First-principles data

Crystal & Space group & System & Theory & Remark & Result & measured \\
\hline
gallium tantalate (GaTaO$_{4}$) & Cmmm & +2% strain applied along the [100] axis & DFT-r2SCAN & - & cell volume per atom 11 A^3/atom & - \\
AgCu$_{2}$ & Cmcm & - & BLYP & doubtful: it includes the strain energy of another functional's geometry & ΔE$_{f}$ 0.1 eV/atom & - \\
Al$_{3}$N$_{2}$P & P3m1 & shear strain of +3% between the [0001] and [11$\bar{2}$0] directions & SevenNet-0 (machine-learned potential) & without LO-TO splitting & highest phonon wavenumber at q = 0 (without LO–TO splitting) 718 cm^-1 & - \\
C$_{14}$H$_{20}$CoCuN$_{4}$O$_{12}$ & P$\bar{1}$ & - & r2SCAN+rVV10 & - & B$_{0}$ 25 GPa & - \\
melilite-type Sr$_{2}$ZnGe$_{2}$OS$_{6}$ & - & calculated at 600 K & DFT-r2SCAN & - & lattice thermal conductivity (κ$_{l}$) along [100] 1.1 W/m-K; phonon thermal conductivity along b 1.1 W/m-K; lattice thermal conductivity along [001] 1.0 W/m-K & - \\
Li$_{7}$SbO$_{6}$ & R3 & calculated at 300 K & DFT-r2SCAN & - & cubic anharmonic force as a percentage of the harmonic force at classical thermal displacements 17; 4ph percentage of the scattering rate of heat-carrying modes 6; percentage of κ$_{lat}$ carried by phonon coherences 15 & - \\
monoclinic lanthanum niobate & - & +0.8% strain applied along the [001] axis & DFT-r2SCAN & - & lowest optical-branch frequency at the BZ center (negative for an imaginary mode) 91.75 cm^-1; average high-frequency dielectric constant 4.386; polarization-averaged long-wavelength refractive index 2.094 & unstrained LaNbO4 (C2/c): refractive index 2.2 (at 589 nm, greatest principal value) \\
SrGaAlSe4 & P4/nbm & - & MACE-MPA-0 (machine-learned potential) & - & Hill shear modulus 18.82 GPa; Young's modulus (Voigt–Reuss–Hill average) 46.98 GPa; elastic constant C$_{11}$ 43.43 GPa; elastic constant C$_{12}$ 21.76 GPa; elastic constant C$_{13}$ 16.36 GPa; elastic constant C$_{33}$ 95.20 GPa & - \\
CsKZrS$_{3}$ & C2/c & terbium dopant on a potassium site & DFT-HSE06 & further charges may be stable; 4f levels left out & (2+/1+) level relative to the valence band maximum 2.30 eV; (2+/1+) level's depth below the conduction band minimum 0.70 eV & - \\
CaPd2AsP & I4mm & - & DFT-r2SCAN & - & B$_{0}$ 108 GPa & - \\
CsSnS$_{3}$ & P$\bar{1}$ & - & r2SCAN+rVV10 shifted to the HSE06 gap & - & n (λ = 589 nm, E at 4° to b) 2.14; n (λ = 589 nm, E at 21° to a) 2.37; n(589 nm) at 43° from c 2.46 & - \\
cubic Rb$_{2}$PbCl$_{6}$(111) deposited on orthorhombic CaSO$_{4}$(100) & - & - & r2SCAN+rVV10 with HSE06 band edges & - & valence band lineup (Rb$_{2}$PbCl$_{6}$ measured from CaSO$_{4}$) 0.15 eV; conduction band lineup (Rb$_{2}$PbCl$_{6}$ measured from CaSO$_{4}$) -5.79 eV & - \\
L11 silver antimony telluride & - & - & DFT-r2SCAN & - & cell volume per atom 28 A^3/atom & AgSbTe2 (P4/mmm): volume 27.91 Å³/atom (293 K, diffraction) \\
olivine lithium magnesium phosphate & - & conduction-band electrons & HSE06+SOC & - & Seebeck coefficient S at T = 300 K and doping concentration 1e+18 cm⁻³ -406 uV/K; Seebeck coefficient S at T = 300 K and doping concentration 1e+19 cm⁻³ -215 uV/K; Seebeck coefficient S at T = 300 K and doping concentration 1e+20 cm⁻³ -69 uV/K & - \\
Mg$_{2}$Ta$_{2}$VO$_{8}$ & C2/c & - & DFT-HSE06 & - & calculated direct band gap 2.60 eV; bandgap calculated with spin–orbit coupling (SOC) 2.53 eV & - \\
zircon-type hafnium silicate & - & fluorine dopant on an oxygen site & PBE0 & the host may rearrange around F_O(-1) & (1+/1-) level relative to the valence band maximum 5.87 eV & - \\
SnWO4 & I41/amd & - & DFT-HSE06 & - & calculated band gap E$_{g}$ 3.5 eV & SnWO4 (β, cubic, P213): band gap 2.6 eV \\
Zn$_{2}$TeSe & Cm & selenium antisite on the zinc site, 2a site at (0.24, 0, 0.75) & r2SCAN+rVV10 with HSE06 band edges & - & no. of unpaired e⁻ (charge +1) 1; no. of unpaired e⁻ (charge 0) 0.00; no. of unpaired e⁻ (charge -1) 1; no. of unpaired e⁻ (charge -2) 0.00 & - \\
β-CuCNS & P6$_{3}$mc & uniaxial ε_[1$\bar{1}$00] = -2.4%, ε$_{⊥}$ = 0 & DFT-PBEsol & - & static ε$_{r}$ 6 & - \\
Ba$_{3}$Sn$_{4}$P$_{6}$ & P2$_{1}$/m & - & r2SCAN+rVV10 & - & Ba 5p orbital occupancy per atom 6.0; Ba 5p-band center vs. VBM (occupied states) -13.43 eV; Sn 5s orbital occupancy per atom 1.3; Sn 5s-band center vs. VBM (occupied states) -8.00 eV; Sn 5p orbital occupancy per atom 2.4; P 3p orbital occupancy per atom 4.2 & - \\
Ti$_{2}$Pt$_{2}$AlSb & I$\bar{4}$2d & - & DFT-r2SCAN & - & ΔE$_{f}$ -1.0 eV/atom & - \\
orthorhombic SnS(100) deposited on tetragonal SnO$_{2}$(110) & - & - & DFT-HSE06 & this method missed its lab check & valence band lineup (SnS measured from SnO$_{2}$) 2.64 eV; conduction band lineup (SnS measured from SnO$_{2}$) 1.00 eV & - \\
Rb$_{2}$NaYCl$_{6}$ & P2$_{1}$/c & - & DFT-HSE06 & - & calculated band gap E$_{g}$ 6.7 eV & - \\
Pd$_{5}$Si & C2/m & - & DFT-r2SCAN & - & unscreened Drude plasma energy 5.48 eV; minimum unscreened ħω_p over polarizations 4.89 eV; plasmonic FOM (−Re ε/Im ε) at 633 nm 0.43; opaque-surface solar absorptance α$_{sol}$ 36 %; visible light transmittance of a 10 nm film 28 %; bandwidth of hyperbolic dispersion 0.00 eV & - \\
Sc$_{3}$IrO$_{7}$ & C222$_{1}$ & - & DFT-r2SCAN & - & ΔE$_{f}$ -2.8 eV/atom & - \\
YbRe$_{2}$O$_{8}$ & P$\bar{3}$m1 & - & r2SCAN+rVV10 & - & density-of-states mass of conduction electrons 2.1 m₀; effective density of states at the conduction band edge at 300 K 7.6e+19 cm^-3; energy separation between the two lowest conduction bands 0.00 eV; m$_{h}$* 32 m₀; energy separation ΔE to the next valence band 0.00 eV & - \\
hexagonal Co(10$\bar{1}$0) on top of orthorhombic Sr$_{2}$Ge(001) & - & - & r2SCAN+rVV10 & this method failed a lab check: work of separation & work per unit area to separate the interface into two free surfaces 2.01 J/m² & - \\
K$_{2}$Na(CO$_{3}$)(HCO$_{3}$)·2H$_{2}$O & Pnma & - & r2SCAN+rVV10 & - & rms displacement of O along the a axis at 298 K 0.139 Å; root mean square displacement (RMSD) of O along the crystallographic b axis at 298 K 0.182 Å; u$_{rms}$,∥c(O, 298 K) 0.149 Å & - \\
MgAl2Te4 & I-4 & metal: Mg & r2SCAN+rVV10 & - & reductive stability limit versus magnesium metal 0.57 V; theoretical Mg capacity of the first reduction plateau 273 mAh/g; upper limit of the electrochemical stability window vs. Mg 1.08 V; specific capacity for magnesium removal in the first oxidation step 91 mAh/g & - \\
NaIr$_{2}$B$_{2}$ & I4/mmm & - & DFT-r2SCAN & - & density ρ 9.12 g/cm³; energy of cohesion 5.85 eV/atom; density of states at the Fermi energy 0.254 per eV per atom & - \\
C$_{17}$H$_{10}$FN$_{3}$O$_{2}$ & P$\bar{1}$ & 3 GPa & r2SCAN+D3(BJ) & without LO-TO splitting & highest phonon wavenumber at q = 0 (without LO–TO splitting) 3303 cm^-1 & - \\
magnesium cyanamide (MgCN$_{2}$) & P6$_{3}$/mmc & - & B1WC & - & calculated band gap E$_{g}$ 4.9 eV & - \\